First-principles data

r2SCAN+U+rVV10 gives CrOF in Cmcm a hole mass within layers of 1.1 m_e, a hole density of states mass of 2.4 m_e, an effective density of valence states at 300 K of 9.5e+19 per cm³, a distance to the next valence band of its spin of 0.64 eV and a distance to the valence top of the other spin of 2.07 eV.
DFT (r2SCAN) gives monoclinic MgGa₂TeO₆ in C2/c a bulk modulus of 108 GPa.
HSE06+SOC gives zuktamrurite (FeP₂) a undoped conductivity over relaxation time (900 K) of 0.0011 ×10¹⁸ per Ω m s.
hybrid DFT (HSE06) gives a random alloy of GaTe0.5S0.5 in P63/mmc a theoretical band gap with spin-orbit coupling of 1.71 eV, a theoretical least direct gap of 1.86 eV and a theoretical gap bowing of -0.59 eV.
r2SCAN+rVV10 predicts that MnCr3Se8 in R-3m has a magnetisation of 0.46 T and a spin polarisation at Fermi level of 52 %.
r2SCAN+U gives trigonal KAgUCl₆ in P-31c a magnetic moment of 0.22 μB/atom.
r2SCAN with HSE06 band edges gives Ni replacing Zn (Ni_Zn) in rhombohedral ZnAl₁₀O₁₆ in R3m (remark: further charges may be stable) a zero phonon line (electron capture at charge +1) of 4.55 eV, a relaxation energy (electron capture at charge +1) of 0.96 eV, a mean phonon energy (electron capture at charge +1) of 87 meV, a lower bound on the Huang Rhys factor (electron capture at charge +1) of 11.1, a classical barrier to nonradiative capture (electron capture at charge +1) of 3.34 eV and an emission peak if radiative (electron capture at charge +1) of 3.59 eV.
DFT (r2SCAN) predicts that LaCoSi3 in I4mm has a permittivity at 633 nm (ε1) of 3.6 and a permittivity at 633 nm (ε2) of 25.
r2SCAN+D3(BJ) predicts that S substituting for F (site 1 of 2) in MgMoF6 in C2/m (1 in 24) has a substitution energy of 4.11 eV.
DFT (r2SCAN) predicts that rhombohedral Ca₂NiIr₃ in R-3m has a nearest neighbours (Ni–Ir) of 2.60 Å and a nearest neighbours (Ca–Ir) of 3.06 Å.
DFT (r2SCAN) gives cubic Ca₆TcO₈ in Fm-3m a bulk modulus of 113 GPa.
r2SCAN+rVV10 gives orthorhombic SrCuScTe₂Se in Cmcm a mean phonon frequency (Sr) of 101 cm-1, a mean phonon frequency (Cu) of 113 cm-1, a mean phonon frequency (Sc) of 174 cm-1, a mean phonon frequency (Te) of 105 cm-1 and a mean phonon frequency (Se) of 143 cm-1.
r2SCAN+SOC predicts that electron carriers in orthorhombic BaCu₂SnSe₄ in Ama2 (remark: The undoped crystal's own electrons and holes change the coefficient by 10 μV/K or more up to 10¹⁸ per cm³ at 900 K, and the second set's often at heavier doping and lower temperature too. Those values hang on the gap, and on giving electrons and holes the same relaxation time. r2SCAN usually makes a gap too narrow) has a Seebeck coefficient at 900 K (doping 1e+18 per cm³) of -405 μV/K, a Seebeck coefficient at 900 K (doping 1e+19 per cm³) of -377 μV/K, a Seebeck coefficient at 900 K (doping 1e+20 per cm³) of -215 μV/K and a Seebeck coefficient at 900 K (doping 1e+21 per cm³) of -71 μV/K.
r2SCAN+U gives monoclinic Ca₃Co₂O₆ in C2/c a bulk over shear modulus of 1.66, a longitudinal sound speed of 7.05 km/s, a transverse sound speed of 4.08 km/s, a mean sound speed of 4.52 km/s, a Debye temperature of 602 K and a minimum lattice thermal conductivity of 1.7 W/(m K). Measurements on Ca3Co2O6 (R-3c) find a Debye temperature of 415 K (single crystal, calorimetric, relaxation calorimetry).
SevenNet-l3i5+D3(BJ) (machine-learned potential) gives monoclinic Sr₂Ca₄TeSe₅ in C2 ([100], [010] shear strain component = +3.38%) a lowest optical phonon at the zone centre (negative if imaginary) of 75.34 cm⁻¹.
DFT-PBEsol predicts that tetragonal Lu₂ZrInO in P4/mmm has a density of states within about 0.2 eV of the Fermi level of 0.682 states/eV per atom, a shear modulus (Hill average) of 40.29 GPa, a Young's modulus (Hill average) of 107.7 GPa, an elastic constant C11 of 172.8 GPa, an elastic constant C12 of 71.11 GPa and an elastic constant C13 of 90.25 GPa.
DFT (r2SCAN) predicts that monoclinic LaNiZn in C2/m has a permittivity at 633 nm (ε1) of -4.1 and a permittivity at 633 nm (ε2) of 18.
anisotropic Eliashberg theory in r2SCAN gives rhombohedral Zn₃Al₂ in R-3m a superconducting temperature by anisotropic Eliashberg theory in r2SCAN, with any correction for spin-orbit coupling of 0.5 K.
r2SCAN with HSE06 band edges predicts that C on P's site in SrCa4P8 in C2/m (site 4i at 0.45 0 0.34) has a transition level above valence band (+3/+2) of 0.10 eV, a transition level below conduction band (+3/+2) of 1.77 eV, a transition level above valence band (+2/+1) of 0.15 eV, a transition level below conduction band (+2/+1) of 1.72 eV, a transition level above valence band (+1/0) of 0.60 eV and a transition level below conduction band (+1/0) of 1.27 eV.
DFT (r2SCAN) predicts that cubic MnV₄Se₈ in F-43m has a rms displacement along one axis at 0 K (Mn) of 0.046 Å, a rms displacement along one axis at 0 K (V) of 0.043 Å and a rms displacement along one axis at 0 K (Se) of 0.041 Å.
PBEsol+SOC predicts that tetragonal SrMg₄Ag₅ in P4/mmm (remark: doubtful) has a density of states within about 0.2 eV of the Fermi level of 0.414 states/eV per atom.
r2SCAN+D3(BJ) predicts that a sheet of TaPtS2Se2 in Cm (1 layer) has a mean distance to the nearest neighbour of 2.441 Å, a height between the outermost atoms of 3.208 Å, a lattice constant a of 3.496 Å and a lattice constant b of 5.987 Å.
DFT (r2SCAN) predicts that monoclinic KCuRuF₆ in C2 has a field gradient Vzz (K) of -1.82 ×10²¹ V/m², a field gradient's asymmetry (K) of 0.05, a quadrupole coupling size (K) of 2.65 MHz, a highest NQR line (K) of 1.33 MHz, a field gradient Vzz (Cu) of -17.2 ×10²¹ V/m² and a field gradient's asymmetry (Cu) of 0.08.
DFT (r2SCAN) gives monoclinic Nd₅O₄(TeO₃)₂Cl₃ in C2/m (remark: 4f levels left out) an energy above hull of 0.0 meV/atom, a density of 5.60 g/cm³ and a formation energy with spin-orbit coupling of -2.830 eV/atom.
DFT (r2SCAN) predicts that tetragonal LaCoAl₅ in P4/mmm has a colour CIELAB (L*) of 77, a colour CIELAB (a*) of -3, a colour CIELAB (b*) of -5 and a colour CIELAB (C*) of 6.
DFT (r2SCAN) gives trigonal MgTa₂O₆ in P321 a density of 8.09 g/cm³, an energy above competing phases of 20 meV/atom and a cohesive energy of 6.97 eV/atom.
r2SCAN+rVV10 gives hexagonal FrUSe₂ in P6₃/mmc a nearest neighbours (U–Se) of 2.97 Å and a nearest neighbours (Fr–Se) of 3.65 Å.
DFT (r2SCAN) predicts that hexagonal Zr₅Sn₃O in P6₃/mcm has a magnetic moment of 0.00 μB/atom.
DFT (r2SCAN) gives orthorhombic Ba₂Si₅N₈ in Pmn2₁ a hole mass (along a) of 0.78 m_e, a hole mass (along b) of 11 m_e and a hole mass (along c) of 12 m_e.
r2SCAN+rVV10 shifted to the HSE06 gap predicts that monoclinic Bi₄(P₂S₆)₃ in P2₁/c has a theoretical onset above band gap of 0.32 eV, an onset of direct absorption at 10 per μm of 3.10 eV, a direct absorption at 589 nm of 0.00 per μm and an efficiency of an ideal solar cell 0.5 μm thick by direct absorption of 7.8 %.
DFT (r2SCAN) predicts that tetragonal LiBi in P4/mmm has an absorption of a small sphere in water (400 to 700 nm) of 20 μm²/μm³ and an absorption of a small sphere in water (700 to 1350 nm) of 6.2 μm²/μm³.
DFT (r2SCAN) gives Ta5Ga3B in P63/mcm a field gradient Vzz (Ga) of -7.49 ×10²¹ V/m², a field gradient's asymmetry (Ga) of 0.72, a quadrupole coupling size (Ga) of 30.9 MHz, a highest NQR line (Ga) of 16.7 MHz, a field gradient Vzz (B) of 0.58 ×10²¹ V/m² and a field gradient's asymmetry (B) of 0.00.